At the phonons alone in PBEsol, at 300 K level, Heusler ScPd2Al (space group Fm-3m) shows an electron mean free path at 300 K of 5.3 nm.
At the r²SCAN level, TaPb₂ScO₆ (space group Pmm2, orthorhombic) (uniaxial [001] strain of +2%, laterally clamped) shows an electron effective mass of 0.36 m₀.
At the HSE06 level, InAuP₂ (space group C222₁, orthorhombic) shows a calculated lowest direct bandgap of 2.54 eV.
At the r²SCAN+U level, VLiO₂ (space group I4₁/amd, tetragonal) shows a maximum spin polarization of the current over all directions of 0.0 %, a largest altermagnetic splitting between spin-up and spin-down bands of 0.00 eV, a mean altermagnetic band splitting of 0.000 eV and an energy of the lowest non-altermagnetic order relative to the lowest altermagnetic order of -3.9 meV per magnetic atom.
According to B3LYP, Mg2ZnS3 (space group P-3m1) has a calculated E_g of 3.03 eV.
At the r²SCAN level, rock salt PdH shows a ρ of 10.34 g cm⁻³, a signed distance to the hull of all other phases (positive above) of 51 meV per atom, a cohesive energy (E_coh) of 3.28 eV atom⁻¹ and a D(E_F) of 0.22 per eV per atom. In experiments on PdH (Fm-3m), the cohesive energy is 3.29 eV per atom.
According to PBEsol, chalcopyrite MgSiAs₂ (space group I-42d, tetragonal) has an isotropic shear modulus μ (Hill approximation) of 27.00 GPa, a polycrystalline Young's modulus (Hill) of 70.82 GPa, a second-order elastic constant C11 of 99.38 GPa, a second-order elastic constant C12 of 45.88 GPa and a second-order elastic constant C13 of 53.18 GPa.
At the PBE level, a (010)-oriented surface of WTaO₄ (space group Cmmm, orthorhombic) (14.2 Å slab) shows a surface formation energy of 1.19 J/m^2.
According to PET-OMAD-S (machine-learned potential), rock salt MgSe has a bulk modulus of 63 GPa. As measured, it has a bulk modulus of 62.8 GPa (powder, energy-dispersive X-ray diffraction under pressure).
According to PET-OMAD-S (machine-learned potential), Ba₄S₃O (space group Pm-3m, cubic) has an isotropic shear modulus μ (Hill approximation) of 26.80 GPa, a polycrystalline Young's modulus (Hill) of 67.91 GPa, a highest Γ-point phonon frequency of the simulation cell of 188.0 cm^-1, a ν (Hill average) of 0.267, a polycrystalline P-wave velocity of 4.271 km/s and a polycrystalline transverse sound velocity of 2.408 km/s.
At the PBE level, diamond-cubic Ge (space group Fd-3m) shows a ν (Hill average) of 0.198, an empirically estimated Vickers hardness of 6.800 GPa, a polycrystalline P-wave velocity of 4.867 km/s, a polycrystalline transverse sound velocity of 2.987 km/s and an elastic Debye temperature θ_D of 340.8 K. Experiment gives it a Poisson's ratio of 0.207 (isotropic average of measured elastic constants), a Vickers hardness of 780 kgf/mm² (diamond), a longitudinal speed of sound of 5.41 km/s, a transverse speed of sound of 3.26 km/s and a Debye temperature of 374 K (diamond, 300 K).
At the r²SCAN0 level, trigonal K₂GeF₆ shows a calculated lowest direct bandgap of 10.41 eV, a ρ of 3.54 g cm⁻³ and a signed distance to the hull of all other phases (positive above) of -68 meV per atom. In the lab, K2GeF6 (P-3m1) shows a density of 3.32 g/cm³.
According to r²SCAN+rVV10, Tc₄C (space group P-3m1, trigonal) has a calculated E_g of 0.00 eV.
At the r²SCAN level, Al₃Co₅O₁₂ (space group Pc, monoclinic) shows a ρ of 5.56 g cm⁻³, a signed distance to the hull of all other phases (positive above) of 12 meV per atom and a cohesive energy (E_coh) of 5.48 eV atom⁻¹.
At the r²SCAN level, NaBO₂ (space group P2₁/c, monoclinic) shows a ρ of 2.13 g cm⁻³, a signed distance to the hull of all other phases (positive above) of 43 meV per atom and a cohesive energy (E_coh) of 5.63 eV atom⁻¹. As measured, NaBO2 (hexagonal, R-3c) has a density of 2.464 g/cm³.
According to r²SCAN, ThCu₂Ba₂S₅ (space group C2/m, monoclinic) has a coherence fraction κ_C/(κ_P + κ_C) at 300 K from r2SCAN BTE calculations of 7 %, a ratio of the largest to the smallest principal lattice thermal conductivity at 300 K calculated with r2SCAN of 1.6, a lowest directional κ_L at 300 K (r2SCAN) of 1.49 W m⁻¹ K⁻¹, a mean fractional phonon linewidth ⟨Γ/ω⟩ at T = 300 K from r²SCAN of 3.9 %, a lattice thermal conductivity along the most conductive direction at 300 K (BTE, r2SCAN) of 2.40 W m⁻¹ K⁻¹ and a Λ at κ_cum/κ_L = 0.5 (r2SCAN phonon BTE, 300 K) of 24.5 nm.